Q: What does r2SCAN meta-GGA give for WP2 (C2/m)?
A: The superconducting gap is 0.037 meV, the London penetration depth is 79 nm, the coherence length is 1800 nm, the Sommerfeld coefficient with phonon enhancement is 2.3 mJ/(K² mol of formula units), the states of both spins at Fermi level is 0.24 per eV per atom and the plasma energy is 2.9 eV.
In experiments on WP2 (Cmc21), the Sommerfeld coefficient is 1.5 mJ/(mol K²) (at low temperatures, by heat capacity, on single crystals).

Q: What does PBEsol, quasi-harmonic to first order, at constant pressure, with the electrons' part, if any give for NiCu2Zn (P4/mmm)?
A: The heat capacity at constant pressure at 300 K by PBEsol is 96.8 J/(mol K).

Q: What does r2SCAN meta-GGA give for Y4CuZn2Ga (R-3m)?
A: The energy above hull is 36 meV/atom, the cohesive energy is 3.68 eV/atom, the states at Fermi level is 0.77 per eV per atom, the unenhanced Sommerfeld coefficient is 14.56 mJ/(mol K²) and the density is 5.78 g/cm³.

Q: What does r2SCAN+rVV10 give for CaLaAgTe2Se (Cmcm)?
A: The isochoric heat capacity (50 K) is 76.8 J/(mol K), the isochoric heat capacity (100 K) is 122.4 J/(mol K), the isochoric heat capacity (200 K) is 142.2 J/(mol K), the isochoric heat capacity (298 K) is 145.8 J/(mol K), the isochoric heat capacity (600 K) is 148.8 J/(mol K) and the isochoric heat capacity (1000 K) is 149.4 J/(mol K).

Q: What does r2SCAN meta-GGA give for foordite (tin niobate) (SnNb2O6)?
A: The volume at 300 K is 13.13 Å³/atom, the density at 300 K is 5.63 g/cm³, the static bulk modulus is 107 GPa, the bulk modulus at 0 K is 106 GPa, the bulk modulus at 300 K is 104 GPa and the heat capacity at constant pressure at 300 K is 175.5 J/(mol K).
Experimentally, SnNb2O6 (C2/c) has a volume of 12.87 Å³/atom (diffraction).

Task: estimate the PBEsol+DMFT result for Mg2Sc2Pd (I4/mmm).
Answer: electronic heat capacity coefficient γ 7.015 mJ/(mol K²)

Q: What does r2SCAN meta-GGA give for CeNi2Ge2 (I4/mmm)?
A: The energy above hull is 18 meV/atom, the cohesive energy is 4.89 eV/atom, the states at Fermi level is 0.98 per eV per atom, the unenhanced Sommerfeld coefficient is 11.55 mJ/(mol K²) and the density is 8.03 g/cm³.
In the lab, it shows a Sommerfeld coefficient of 400 mJ/(mol K²).

Task: estimate the r2SCAN meta-GGA result for Sr8Cu2Au (C2/m).
Answer: energy above hull 64 meV/atom, cohesive energy 2.45 eV/atom, states at Fermi level 0.74 per eV per atom, unenhanced Sommerfeld coefficient 19.2 mJ/(mol K²), density 3.54 g/cm³ and formation energy with spin-orbit coupling -0.128 eV/atom

Task: estimate the PBEsol+DMFT result for MgRhCuSn (F-43m).
Answer: electronic heat capacity coefficient γ 3.908 mJ/(mol K²)

Task: estimate the DFT (PBEsol) result for CsAuS (Cmcm).
Answer: lowest optical phonon at the zone centre (negative if imaginary) 26.30 cm⁻¹, mean linear thermal expansion coefficient at 300 K 39.14 10⁻⁶/K, mean Grüneisen parameter at 300 K 1.362, heat capacity at constant pressure at 300 K 74.58 J/(mol K) and entropy at 298.15 K 147.57 J/(mol K)

Task: estimate the r2SCAN meta-GGA result for V3S (I-42m).
Answer: energy above hull 43 meV/atom, cohesive energy 4.86 eV/atom, states at Fermi level 0.76 per eV per atom, unenhanced Sommerfeld coefficient 7.16 mJ/(mol K²) and density 6.15 g/cm³

Task: estimate the r2SCAN meta-GGA result for Zr5O2N5 (C2/m).
Answer: energy above hull 58 meV/atom, cohesive energy 7.11 eV/atom, states at Fermi level 0.09 per eV per atom, unenhanced Sommerfeld coefficient 2.4 mJ/(mol K²) and density 6.45 g/cm³

Task: estimate the r2SCAN meta-GGA result for Cu6Zn3Si (P21/m).
Answer: energy above hull 49 meV/atom, cohesive energy 3.30 eV/atom, states at Fermi level 0.26 per eV per atom, unenhanced Sommerfeld coefficient 6.0 mJ/(mol K²) and density 8.25 g/cm³

Q: What does PBEsol+DMFT give for Pd3InSn2 (P6/mmm)?
A: The electronic heat capacity coefficient γ is 3.060 mJ/(mol K²).

Task: estimate the r2SCAN meta-GGA result for ScNi3 (P63/mmc).
Answer: energy above hull 51 meV/atom, cohesive energy 4.85 eV/atom, states at Fermi level 0.80 per eV per atom, unenhanced Sommerfeld coefficient 7.52 mJ/(mol K²) and density 7.31 g/cm³

Q: What does r2SCAN meta-GGA give for Sr2MgPd3Sn4 (P-4m2)?
A: The energy above hull is 47 meV/atom, the cohesive energy is 3.73 eV/atom, the states at Fermi level is 0.46 per eV per atom, the unenhanced Sommerfeld coefficient is 10.9 mJ/(mol K²), the density is 6.87 g/cm³ and the formation energy with spin-orbit coupling is -0.668 eV/atom.

Task: estimate the r2SCAN+rVV10 result for RbCr5Te8 (C2/m).
Answer: energy above hull 0.0 meV/atom, cohesive energy 3.40 eV/atom, states at Fermi level 0.23 per eV per atom, unenhanced Sommerfeld coefficient 7.6 mJ/(mol K²), density 5.97 g/cm³ and formation energy with spin-orbit coupling -0.569 eV/atom

Q: What does r2SCAN meta-GGA give for Ra2AmOsO6 (Fm-3m)?
A: The energy above hull is 0.0 meV/atom, the cohesive energy is 5.56 eV/atom, the states at Fermi level is 0.05 per eV per atom, the unenhanced Sommerfeld coefficient is 1.2 mJ/(mol K²), the density is 10.42 g/cm³ and the formation energy with spin-orbit coupling is -2.544 eV/atom.

Task: estimate the PBEsol+DMFT result for Na2NiZnO4 (P2/m) (+2.4% uniaxial strain along [100]).
Answer: electronic heat capacity coefficient γ 8.640 mJ/(mol K²)

Q: What does r2SCAN+rVV10 give for amorphous Si12Te49Se39 (remark: a learned potential made the glass)?
A: The vibrational entropy at 300 K is 5.40 k_B per atom and the zero-point energy is 25.5 meV/atom.

Q: What does r2SCAN meta-GGA give for SrMgPt2Al (I-4m2)?
A: The energy above hull is 5 meV/atom, the cohesive energy is 4.65 eV/atom, the states at Fermi level is 0.39 per eV per atom, the unenhanced Sommerfeld coefficient is 4.60 mJ/(mol K²), the density is 8.56 g/cm³ and the formation energy with spin-orbit coupling is -0.926 eV/atom.

Q: What does PBEsol+DMFT give for TiNi2Cu (Pmmn)?
A: The electronic heat capacity coefficient γ is 6.384 mJ/(mol K²).

Task: estimate the r2SCAN meta-GGA result for CeTl2Sn (P4/mmm).
Answer: energy above hull 0.0 meV/atom, cohesive energy 3.29 eV/atom, states at Fermi level 0.70 per eV per atom, unenhanced Sommerfeld coefficient 6.56 mJ/(mol K²), density 10.04 g/cm³ and formation energy with spin-orbit coupling -0.466 eV/atom

Q: What does PBEsol+DMFT give for the (110) face of Ti4FeZn (P4/mmm) (6.2 Å film)?
A: The electronic heat capacity coefficient γ is 28.824 mJ/(mol K²).

Q: What does r2SCAN meta-GGA give for Zr3Rh2Cu (Cmmm)?
A: The energy above hull is 57 meV/atom, the cohesive energy is 5.90 eV/atom, the states at Fermi level is 0.73 per eV per atom, the unenhanced Sommerfeld coefficient is 10.26 mJ/(mol K²) and the density is 8.57 g/cm³.

Q: What does PBEsol+DMFT give for Pd3Te2 (R32)?
A: The electronic heat capacity coefficient γ is 3.980 mJ/(mol K²).

Q: What does PBEsol+DMFT give for TiWCSi (R3m) (+1.2% biaxial strain in the (0001) plane)?
A: The electronic heat capacity coefficient γ is 7.396 mJ/(mol K²).

Q: What does r2SCAN meta-GGA give for Cs3NaCd2F9 (P-3m1)?
A: The energy above hull is 2 meV/atom, the cohesive energy is 3.50 eV/atom, the states at Fermi level is 0.23 per eV per atom, the unenhanced Sommerfeld coefficient is 8.1 mJ/(mol K²) and the density is 5.11 g/cm³.

Task: estimate the PBEsol+DMFT result for the (10-11) face of Ir3Co2 (R-3m) (4.6 Å film).
Answer: electronic heat capacity coefficient γ 75.05 mJ/(mol K²)

Task: estimate the r2SCAN meta-GGA result for CaPd7Te2 (I4/mmm).
Answer: energy above hull 116 meV/atom, cohesive energy 3.93 eV/atom, states at Fermi level 0.50 per eV per atom, unenhanced Sommerfeld coefficient 11.7 mJ/(mol K²), density 9.19 g/cm³ and formation energy with spin-orbit coupling -0.382 eV/atom

Q: What does r2SCAN meta-GGA give for La4AgSiN (Cmcm)?
A: The energy above hull is 54 meV/atom, the cohesive energy is 4.74 eV/atom, the states at Fermi level is 0.15 per eV per atom, the unenhanced Sommerfeld coefficient is 2.45 mJ/(mol K²) and the density is 6.02 g/cm³.

Task: estimate the r2SCAN meta-GGA result for Hf2ZrAs (Cmcm).
Answer: energy above hull 2 meV/atom, cohesive energy 6.08 eV/atom, states at Fermi level 0.56 per eV per atom, unenhanced Sommerfeld coefficient 5.28 mJ/(mol K²), density 10.67 g/cm³ and formation energy with spin-orbit coupling -0.757 eV/atom